Simulation summary

Within r²SCAN, Y2P in R-3m is found to have a V/N of 27.7 Å3/atom.
RuTcCl6 in P-31m was studied in r²SCAN+rVV10, where its formation energy from the elements equals -0.92 eV atom⁻¹.
Within r²SCAN, Li2Cu3Al in P-3m1 is found to have a ρ_calc of 5.19 g/cm³, an E_hull (compound itself excluded from the hull) of 38 meV atom⁻¹, an atomisation energy per atom of 3.18 eV atom⁻¹ and a total density of states (TDOS) at EF of 0.28 per eV per atom.
Within r²SCAN, sodium pentazolate in Amm2 is found to have a ρ_calc of 1.87 g/cm³, an E_hull (compound itself excluded from the hull) of 213 meV atom⁻¹ and an atomisation energy per atom of 4.05 eV atom⁻¹.
Ce2GdSi6 in P6/mmm was studied in r²SCAN, where its largest atomic magnetic moment equals 7.08 μ_B, its magnetisation μ0M equals 0.00 T, its Fermi-level spin polarization magnitude equals 0.0 % and its energy advantage of parallel spin alignment over the best alternative arrangement equals -6 meV per magnetic atom.
Within GFN1-xTB (tight binding), 3C-carborundum in F-43m is found to have a conduction-band effective mass of 0.43 m_0. When it is measured, the electron mass is 0.31 m_e (zincblende).
SnAs2S in Pmn2_1 was studied in r²SCAN+rVV10, where its conduction-band effective mass equals 0.24 m_0.
Within r²SCAN+rVV10, SrPb2I6 in P321 is found to have a ρ_calc of 6.09 g/cm³ and an atomisation energy per atom of 2.95 eV atom⁻¹.
BeSbF5 in P2_1 was studied in r²SCAN, where its V/N equals 16.0 Å3/atom.
Pt3Ga in P4/mbm was studied in r²SCAN, where its V/N equals 15.1 Å3/atom. Experimentally, it has a volume of 14.76 Å³/atom (diffraction).
ordered NaGa0.5Al0.5Si in P-6m2 was studied in PET-MAD, harmonic (on a structure that the potential relaxed and DFT didn't), where its minimum optical mode frequency at Γ from a machine-learning force field (MLFF, imaginary modes negative) equals 67 cm^-1, its ω_max(Γ) (MLIP, no LO-TO splitting) equals 494 cm^-1, its lowest cell-doubling zone-boundary phonon frequency (MLIP, imaginary modes shown as negative) equals 38 cm^-1, its MLIP minimum phonon frequency ω_min (negative if imaginary, otherwise 0) equals 0 cm^-1, its MLIP maximum phonon frequency equals 496 cm^-1 and its average phonon frequency from a machine-learning interatomic potential equals 203 cm^-1.
A freestanding sheet of ordered W0.5Mo0.5STe in Cm (2-layer slab) was studied in r²SCAN+D3(BJ), where its cleavage energy equals 0.41 J/m^2.
Within PET-OMat, quasi-harmonic to first order (on a structure that the potential relaxed and DFT didn't), YbTiN2 in R-3m is found to have an orientationally averaged coefficient of linear thermal expansion α at 300 K from a machine-learned interatomic potential of 8.9 ppm/K, a linear thermal expansivity α averaged over 300–1000 K with a machine-learned force field of 10.2 ppm/K, a MLIP-predicted mode-averaged Gruneisen parameter at T = 300 K of 1.91, an axial thermal expansivity along a at T = 300 K using a machine-learned force field of 9.3 ppm/K, a b-axis CTE at 300 K (ML potential) of 9.3 ppm/K and an αc (300 K, MLIP) of 8.1 ppm/K.
Within PBEsol, tetragonal titanium(II) hydride is found to have an e-ph resistivity at 300 K (I ∥ ab) of 24.33 micro-ohm cm, a c-axis ρe-ph at 300 K of 22.14 micro-ohm cm, a λ of 0.249 and an average distance an electron travels between collisions at 300 K of 7.380 nm. Experimentally, TiH2 (Fm-3m) has a resistivity of 71 μΩ cm (polycrystal, 298 K, AC impedance at 10 Hz).
cubic diamond (carbon) was studied in PBEsol, where its V/N equals 5.6 Å3/atom. Experimentally, it has a volume of 5.67 Å³/atom (283 K, diffraction).
Pu2RuHg in P4/mmm was studied in PBE, where its largest atomic magnetic moment equals 5.44 μ_B, its magnetisation μ0M equals 0.57 T, its Fermi-level spin polarization magnitude equals 44 % and its energy advantage of parallel spin alignment over the best alternative arrangement equals -15 meV per magnetic atom.
Within MACE-MPA-0 (machine-learned potential), Pt2CuIn in P4/mmm is found to have a lowest q = 0 optical phonon frequency ν_opt (minus sign if imaginary) of 88.75 cm^-1.
AlHfF7 in Cmme was studied in r²SCAN, where its theoretical band-gap energy equals 6.97 eV.
Within r²SCAN+rVV10, PtTeSe in P3m1 is found to have a V/N of 22.6 Å3/atom.
Within PBE, Ta3Nb2ReRu4 in R-3m is found to have a ρ_calc of 13.57 g/cm³, an E_hull (compound itself excluded from the hull) of -3 meV atom⁻¹, an atomisation energy per atom of 7.61 eV atom⁻¹ and a total density of states (TDOS) at EF of 0.79 per eV per atom.
Within PET-OMAD-S (machine-learned potential), LiBeSb in P4/nmm (remark: without LO-TO splitting) is found to have a highest Γ-point phonon frequency of 489 cm^-1.
AuCu3-type lanthanum tristannide was studied in PBEsol, where its shear modulus (VRH average) equals 32.80 GPa, its polycrystalline Young's modulus (Hill) equals 83.99 GPa, its single-crystal elastic constant C11 equals 93.90 GPa, its single-crystal elastic constant C12 equals 48.57 GPa, its single-crystal elastic constant C44 equals 42.03 GPa and its Poisson's ratio (Hill) equals 0.280. In the lab, it shows a Young's modulus of 64 GPa (nanoindentation), a C11 of 70.5 GPa (295 K, inelastic neutron scattering), a C12 of 42 GPa (295 K, inelastic neutron scattering) and a C44 of 33.5 GPa (295 K, inelastic neutron scattering).
Within PBE, TaMo2B6 in R-3m is found to have a D(E) averaged from about 0.4 eV below to about 0.4 eV above EF of 0.374 states/eV per atom.
Within r²SCAN, Ge2AsSeCl3 in Pm is found to have a V/N of 30.3 Å3/atom.